Zr2Ni (I4/mcm, Z = 4, diffraction) | experimental | conventional cell volume 221.6 Å³
B3Rh7 (Fe3Th7 type, P63mc, Z = 2) | experimental | conventional cell volume 231 Å³
LaCuOS (P4/nmm, 8 atoms per cell) | experimental | conventional cell volume 136.5 Å³
Fe3AgH6S2O14 (R-3m, hexagonal axes, 78 atoms per cell, 183 K, diffraction) | experimental | conventional cell volume 767.6 Å³